First-principles data

At the DFT-r2SCAN level, ordered In$_{0.75}$Al$_{0.25}$As$_{0.75}$Sb$_{0.25}$ [#25] shows a calculated max. energy gap near E$_F$ of 0.420 eV and a calculated energy gap between occupied and unoccupied states of 0.420 eV.
According to DFT-HSE06, In-site Sn (Sn$_{In}$) in LiInPb$_2$O$_6$ [#146] (substitution level 1/4) has a calculated max. energy gap near E$_F$ of 1.363 eV and a calculated energy gap between occupied and unoccupied states of 0.000 eV.
In the lab, undoped HgSe (F-43m) shows a band gap of 0.0 eV (zero-gap material). At the HISS level, Hg-site Hf (Hf$_{Hg}$) in zinc-blende mercury selenide [#216] (substitution level 1/16) shows a calculated max. energy gap near E$_F$ of 0.347 eV and a calculated energy gap between occupied and unoccupied states of 0.000 eV.
According to HISS, neutral antisite Sn on the Si sublattice (Sn$_{Si}$) (site 3 of 13) in ordered Sn$_{0.1875}$Si$_{0.8125}$ [#8] (supercell size: 48 atoms) has a calculated max. energy gap near E$_F$ of 0.689 eV and a calculated energy gap between occupied and unoccupied states of 0.689 eV.
In the lab, CdSb2O6 (P-31m) shows an optical gap of 3.48 eV (at an unstated temperature, from a diffuse-reflectance Tauc plot, on a powder). At the HSE06@PBE level, CdSb$_2$O$_6$ [#162] shows a calculated max. energy gap near E$_F$ of 3.443 eV and a calculated energy gap between occupied and unoccupied states of 3.443 eV.
As measured, undoped Cu2CdGeSe4 (stannite, I-42m) has a band gap of 1.29 eV (300 K, indirect). At the DFT-HSE06 level, Ge-site As (As$_{Ge}$) in tetragonal copper cadmium germanium selenide (substitution level 1/5) (remark: doubtful) shows a calculated max. energy gap near E$_F$ of 0.227 eV.
At the DSH level, Al substituting for Be in NaBeP [P-6m2] (12.5% Al) (remark: doubtful: the cells may be in different spin or electronic states, so their differences needn't come from the stated change) shows a calculated max. energy gap near E$_F$ of 0.967 eV.
According to DFT-HSE06, ordered Mg$_{0.125}$Cd$_{0.125}$Zn$_{0.75}$O [#6] has a calculated max. energy gap near E$_F$ of 2.436 eV and a calculated energy gap between occupied and unoccupied states of 2.436 eV.
At the DFT-HSE06 level, P-site Ge (Ge$_{P}$) (next to 3 Ga and 1 In) in InGa$_2$P$_3$ [#3] (substitution level 1/12) shows a calculated max. energy gap near E$_F$ of 1.288 eV and a calculated energy gap between occupied and unoccupied states of 0.000 eV.
In experiments on undoped Ta2O5 (phase not stated), the band gap is 4.2 eV (300 K). According to DFT-HSE06, Ta-site Ir (Ir$_{Ta}$) in B-tantalum pentoxide (12.5% Ir-doped) has a calculated max. energy gap near E$_F$ of 1.548 eV, a calculated energy gap between occupied and unoccupied states of 1.547 eV, a total magnetic moment per cell of 2 μ_B and a maximum site-projected spin moment of 0.951 μ_B.
At the DD-PBE0 level, Te-site S (S$_{Te}$) (next to 2 Mo and 1 W) in ordered W$_{0.25}$Mo$_{0.75}$Se$_{1.5}$Te$_{0.5}$ [#6] (substitution level 1/4) shows a calculated max. energy gap near E$_F$ of 1.157 eV and a calculated energy gap between occupied and unoccupied states of 1.157 eV.
At the DD-PBE0 level, Sn-site Pb (Pb$_{Sn}$) in Li$_2$Sn$_2$Se$_3$ [#2] (substitution level 1/10) (remark: doubtful: the cells may differ in a second way, such as a distortion that only some of them made, so their differences needn't come from the stated change) shows a calculated max. energy gap near E$_F$ of 0.724 eV and a calculated energy gap between occupied and unoccupied states of 0.724 eV.
According to DFT-r2SCAN, YCuS$_2$ [#14] has a calculated max. energy gap near E$_F$ of 1.525 eV and a calculated energy gap between occupied and unoccupied states of 1.525 eV.
According to DSH, neutral antisite Te on the Cd sublattice (Te$_{Cd}$) (site 1 of 4) in Cd$_2$ZnS$_2$Te [#156] (supercell size: 36 atoms) has a calculated max. energy gap near E$_F$ of 1.883 eV and a calculated energy gap between occupied and unoccupied states of 1.883 eV.
At the HSE12 level, Se substituting for S in a sheet of In2TeS (1 in 9) shows a calculated max. energy gap near E$_F$ of 1.975 eV and a calculated energy gap between occupied and unoccupied states of 1.975 eV.
According to DD-r2SCANH, a neutral Te-site vacancy (V$_{Te}$) (site 2 of 2) in ordered ZnS$_{0.4}$Se$_{0.2}$Te$_{0.4}$ [#160] (supercell size: 40 atoms) has a calculated max. energy gap near E$_F$ of 1.692 eV and a calculated energy gap between occupied and unoccupied states of 1.692 eV.